Computed values

AlMn₂TiC₂ (space group P6₃/mmc); r²SCAN; site magnetic moment (max.) 2.08 Bohr magnetons; magnetisation μ0M 0.00 T; unsigned degree of spin polarisation at EF 0.0 %; energy gain of the FM state over the most stable alternative spin configuration -40 meV per magnetic atom
AgMgSc (space group P4/nmm); r²SCAN; site magnetic moment (max.) 0.49 Bohr magnetons; magnetisation μ0M 0.18 T; unsigned degree of spin polarisation at EF 33 %; energy gain of the FM state over the most stable alternative spin configuration 2 meV per magnetic atom
NiSrF₅ (space group C2/c); r2SCAN+U; site magnetic moment (max.) 0.90 Bohr magnetons; magnetisation μ0M 0.00 T; energy gain of the FM state over the most stable alternative spin configuration -43 meV per magnetic atom
MnCoCs₂F₆ (space group Fm3̄m); r2SCAN+rVV10; site magnetic moment (max.) 4.25 Bohr magnetons; magnetisation μ0M 0.15 T; vs experiment: MnCoCs2F6 (12R, R-3m): saturation moment per atom = 0.199 μB
MnBO3 (space group C2/c); GGA-PBE; site magnetic moment (max.) 3.15 Bohr magnetons; energy gain of the FM state over the most stable alternative spin configuration -25 meV per magnetic atom
Rh2MnAl (space group Fm-3m); r²SCAN; site magnetic moment (max.) 3.88 Bohr magnetons; magnetisation μ0M 0.00 T; unsigned degree of spin polarisation at EF 0.0 %; energy gain of the FM state over the most stable alternative spin configuration -20.1 meV per magnetic atom
BaFe3(PO4)3 (space group Imma); r2SCAN+U (remark: the magnetic order is undecided); site magnetic moment (max.) 4.05 Bohr magnetons; magnetisation μ0M 0.00 T; energy gain of the FM state over the most stable alternative spin configuration -21 meV per magnetic atom
Al₄CuCo₃ (space group Im3̄m); r²SCAN (remark: the magnetic order is undecided); site magnetic moment (max.) 0.79 Bohr magnetons; magnetisation μ0M 0.25 T; unsigned degree of spin polarisation at EF 16 %; energy gain of the FM state over the most stable alternative spin configuration 0.0 meV per magnetic atom
Be₃Co (space group I4/mmm); r²SCAN; site magnetic moment (max.) 1.07 Bohr magnetons; magnetisation μ0M 0.35 T; unsigned degree of spin polarisation at EF 99 %; energy gain of the FM state over the most stable alternative spin configuration 13 meV per magnetic atom
Mn₃LiAsTe₂ (space group P2₁/m); r²SCAN; site magnetic moment (max.) 4.11 Bohr magnetons; magnetisation μ0M 0.00 T; energy gain of the FM state over the most stable alternative spin configuration -365 meV per magnetic atom
FeY₇Ge (space group Immm); GGA-PBE; site magnetic moment (max.) 1.31 Bohr magnetons; magnetisation μ0M 0.04 T; unsigned degree of spin polarisation at EF 6 %; energy gain of the FM state over the most stable alternative spin configuration 1 meV per magnetic atom
V₄MgS₅ (space group P1̄); r2SCAN+rVV10; site magnetic moment (max.) 2.39 Bohr magnetons; magnetisation μ0M 0.00 T; energy gain of the FM state over the most stable alternative spin configuration -176 meV per magnetic atom
Al₃CuCo₂ (space group P3̄m1); r²SCAN; site magnetic moment (max.) 1.05 Bohr magnetons; magnetisation μ0M 0.00 T; unsigned degree of spin polarisation at EF 0.0 %; energy gain of the FM state over the most stable alternative spin configuration -2 meV per magnetic atom
V₃ScNaO₅ (space group Pmc2₁); r2SCAN+U; site magnetic moment (max.) 2.19 Bohr magnetons
FeKSi₂O₆ (space group C2); r2SCAN+U; site magnetic moment (max.) 3.80 Bohr magnetons; magnetisation μ0M 0.00 T; energy gain of the FM state over the most stable alternative spin configuration -4.6 meV per magnetic atom
Mn₆Li₂Na₃P₆ (space group Cmm2); GGA-PBE; site magnetic moment (max.) 2.72 Bohr magnetons; magnetisation μ0M 0.00 T; unsigned degree of spin polarisation at EF 0.0 %; energy gain of the FM state over the most stable alternative spin configuration -28 meV per magnetic atom
NiFeO₅As (space group P4₁22); r2SCAN+U; site magnetic moment (max.) 4.01 Bohr magnetons; magnetisation μ0M 0.00 T; energy gain of the FM state over the most stable alternative spin configuration -50 meV per magnetic atom
MnIrGa (space group I-4m2); r²SCAN; site magnetic moment (max.) 3.75 Bohr magnetons; magnetisation μ0M 0.00 T; unsigned degree of spin polarisation at EF 0.0 %; energy gain of the FM state over the most stable alternative spin configuration -283 meV per magnetic atom
ZrTiCl6 (space group C2); r2SCAN+rVV10; site magnetic moment (max.) 1.22 Bohr magnetons; magnetisation μ0M 0.00 T; energy gain of the FM state over the most stable alternative spin configuration -7 meV per magnetic atom
Rh2FeSn (space group Fm-3m); r²SCAN; site magnetic moment (max.) 3.37 Bohr magnetons; magnetisation μ0M 0.00 T; unsigned degree of spin polarisation at EF 0.0 %; energy gain of the FM state over the most stable alternative spin configuration -13 meV per magnetic atom; vs experiment: Rh2FeSn (phase not stated): saturation moment per atom = 0.925 μB (4 K, in 66 kOe)
CrSrF₆ (space group P1̄); r2SCAN+U (remark: the magnetic order is undecided); site magnetic moment (max.) 1.62 Bohr magnetons; magnetisation μ0M 0.24 T; energy gain of the FM state over the most stable alternative spin configuration 0.0 meV per magnetic atom
NiMnP (space group P6̄2m); r²SCAN; site magnetic moment (max.) 3.24 Bohr magnetons; magnetisation μ0M 0.00 T; unsigned degree of spin polarisation at EF 0.0 %; energy gain of the FM state over the most stable alternative spin configuration -56 meV per magnetic atom
UCuAs2 (space group P4/nmm); r²SCAN; site magnetic moment (max.) 2.38 Bohr magnetons; magnetisation μ0M 0.00 T; unsigned degree of spin polarisation at EF 0.0 %; energy gain of the FM state over the most stable alternative spin configuration -112 meV per magnetic atom; vs experiment: saturation moment per atom = 0.3175 μB (single crystal, magnetisation)
Fe₄ThP₂ (space group P4₂/mnm); r²SCAN; site magnetic moment (max.) 2.64 Bohr magnetons; magnetisation μ0M 1.12 T; unsigned degree of spin polarisation at EF 59 %; energy gain of the FM state over the most stable alternative spin configuration 57 meV per magnetic atom
V₂O₃F₃ (space group Pm); r2SCAN+U+rVV10; site magnetic moment (max.) 0.72 Bohr magnetons; magnetisation μ0M 0.00 T; energy gain of the FM state over the most stable alternative spin configuration -15 meV per magnetic atom
CoBe₃O₄ (space group I4̄2m); r2SCAN+U; site magnetic moment (max.) 2.42 Bohr magnetons; magnetisation μ0M 0.00 T; energy gain of the FM state over the most stable alternative spin configuration -4 meV per magnetic atom
CrMnMg₂O₆ (space group R3); r2SCAN+U; site magnetic moment (max.) 2.68 Bohr magnetons; magnetisation μ0M 0.61 T; energy gain of the FM state over the most stable alternative spin configuration 9 meV per magnetic atom
K2Ag2F9 (space group C2/m); r²SCAN; site magnetic moment (max.) 0.38 Bohr magnetons; magnetisation μ0M 0.00 T; energy gain of the FM state over the most stable alternative spin configuration -1 meV per magnetic atom
BaFe2O4 (space group C2); r2SCAN+U; site magnetic moment (max.) 3.66 Bohr magnetons; magnetisation μ0M 0.00 T; energy gain of the FM state over the most stable alternative spin configuration -319 meV per magnetic atom; vs experiment: BaFe2O4 (Cmc21): ordered moment = 4.58 μB (for Fe)
zinc blende iron monoarsenide; r²SCAN; site magnetic moment (max.) 3.23 Bohr magnetons; magnetisation μ0M 0.00 T; unsigned degree of spin polarisation at EF 0.0 %; energy gain of the FM state over the most stable alternative spin configuration -334.2 meV per magnetic atom; vs experiment: FeAs (MnP type, Pnma): ordered moment = 0.5 μB (for Fe, double-helical spin order)
TcKOF₃ (space group Cmcm); r²SCAN; site magnetic moment (max.) 1.37 Bohr magnetons; magnetisation μ0M 0.00 T; energy gain of the FM state over the most stable alternative spin configuration -368 meV per magnetic atom
FeTlAs (space group Pmm2); r2SCAN+rVV10; site magnetic moment (max.) 2.85 Bohr magnetons; magnetisation μ0M 0.00 T; unsigned degree of spin polarisation at EF 0.0 %; energy gain of the FM state over the most stable alternative spin configuration -156 meV per magnetic atom